## tetragonal MoO(AsO₄) (P4/n)
r2SCAN+U+rVV10 results
hole eff. mass (ab plane): 6.5 m_e
mh* (∥ c): 45 m_e

## tetragonal CuAgP₂N₄ (I-4), 1:1 superlattice
r2SCAN results
remark: doubtful
orientationally averaged effective hole mass (harmonic average): 3.905 m_e

## rhombohedral Mg₂MnCr₃S₈ (R-3m)
r2SCAN results
Fermi-level DOS projected onto Mn 3d orbitals (per eV per Mn atom): 0.82
Fermi-level DOS projected onto Cr 3d orbitals (per eV per Cr atom): 0.058
Fermi-level DOS projected onto S 3p orbitals (per eV per S atom): 0.21

## Ca2Pd3Ga2 (C2/m)
r2SCAN results
hyperbolic bandwidth: 0.00 eV
avg. Im ε_inter for λ from 800 to 2500 nm: 35

## orthorhombic Sc₅TiZn₆ (Cmmm)
r2SCAN results
logarithmic derivative of the magnetic moment with respect to volume: 0.86
B: 85.0 GPa

## tetragonal CuMg₂GaS₄ (I-42m), T/K = 300
r2SCAN results
κL: 6.5 W m⁻¹ K⁻¹
kL (no isotope scattering): 6.6 W m⁻¹ K⁻¹
lattice thermal conductivity including grain-boundary scattering (100 nm grains): 3.3 W m⁻¹ K⁻¹
lattice thermal diffusivity αL: 3.7 mm²/s
isochoric heat capacity per unit volume: 1.78 MJ/(m³ K)
specific-heat-weighted anharmonic phonon linewidth in percent of frequency: 2.3

## monoclinic Sc₆S₂Se₂Te₅ (C2/m), under an applied pressure of 0.5 GPa
rev-vdW-DF2 results
theoretical Eg^dir: 0.567 eV

## orthorhombic PtCuAl₆ (Pmmm), Si dopant on an Al site (site 1 of 3), 1 out of 24
r2SCAN+D3(BJ)+SOC results
N(E) within ~0.4 eV of EF: 0.316 states/eV per atom

## cubic Fr₂CoF₆ (Fm-3m)
HSE06 results
theoretical direct band gap: 3.78 eV
bandgap calculated with spin–orbit coupling (SOC): 3.55 eV

## orthorhombic HfTi₂Fe (Immm)
HSE06 results
lowest optical phonon frequency at Γ (imaginary shown as negative): 96.81 cm-1

## MgF₂ (100) grown on SnSe (100) [Pnma]
r2SCAN+rVV10 with HSE06 band edges results
valence band lineup (MgF₂ measured from SnSe): -6.94 eV
conduction band lineup (MgF₂ measured from SnSe): 1.71 eV

## tetragonal CaCo₂Ge₂(001) surface (I4/mmm), terminated by a half-occupied layer of Ca over Ge
r2SCAN results
tensile surface stress τ averaged over in-plane directions: 0.4 N/m

## monoclinic Ba₂CaMnV₂F₁₄ (C2/c)
HSE06 results
size of the largest magnetic moment inside any manganese atomic sphere: 4.21 μ_B
size of the largest magnetic moment inside any vanadium atomic sphere: 1.51 μ_B

## 4H-silicon carbide, Sc dopant on a Si site paired with a Cl dopant on a C site
HSE06 results
remark: shallow levels aren't counted
highest stable q: 2 e
lowest stable q: -2 e

## tetragonal BaScPt₂Al (I-4m2)
r2SCAN results
number of 5p electrons per barium atom in filled states: 5.9
occupied Ba 5p band center relative to the Fermi level: -13.47 eV
number of 3d electrons per scandium atom in filled states: 1.8
occupied Sc 3d band center relative to the Fermi level: -2.90 eV
number of 5d electrons per platinum atom in filled states: 9.1
occupied Pt 5d band center relative to the Fermi level: -3.69 eV

## hexagonal IrZn₂Si (P6₃/mmc)
r2SCAN results
interband contribution to ε2 at 0.5 eV: 6.0
interband contribution to ε2 at 0.75 eV: 12
interband contribution to ε2 at 1 eV: 7.4
interband contribution to ε2 at 1.25 eV: 7.8
interband contribution to ε2 at 1.5 eV: 8.3
interband contribution to ε2 at 2 eV: 11

## Na3GaV2O4 (C2/m)
r2SCAN results
magnetic moment per atom: 0.00 μB/atom

## hexagonal Sr₆GaN₅ (P6₃/mcm)
r2SCAN results
elastic tensor component C11: 124 GPa
elastic tensor component C12: 49.6 GPa
elastic tensor component C13: 29.5 GPa
elastic tensor component C33: 134 GPa
elastic tensor component C44: 19.7 GPa

## TlCO2H (Pnna), (001) surface, 8.7 Å film
HSE06 results
slab thickness between the outermost nuclei: 7.703 Å
minimum atomic pair distance r_min: 1.108 Å

## Sr3ScV2O9 (P-3m1)
r2SCAN+U results
unscreened plasma frequency: 1.53 eV
root-mean-square Fermi velocity: 2.52 ×10⁵ m/s
ρ·λ: 56.2 ×10⁻¹⁶ Ω m²
lowest free-carrier plasma energy: 1.36 eV
ħω_p (max): 1.61 eV
figure of merit ρλ along the optimal transport axis: 51.6 ×10⁻¹⁶ Ω m²

## La4Ti3O12 (R-3)
r2SCANh results
volume per atom: 12.2 A^3/atom
measured: volume 12.33 Å³/atom (diffraction)

## half-Heusler YNiSb(100) surface, terminated by Ni over YSb, from the bulk band edges
r2SCAN results
surface electron affinity (EA): 3.42 eV

## wurtzite-derived Zn₃MoN₄, (001)-plane biaxial strain: -2%
PBEsol results
static dielectric constant κ: 14.1

## LaAsTe (100)/InSe (0001) [P-6m2] stack
r2SCAN+rVV10 results
ideal work of separation: 0.56 J/m^2
minimum interfacial distance: 3.17 Å
interface dipole barrier: -2.24 eV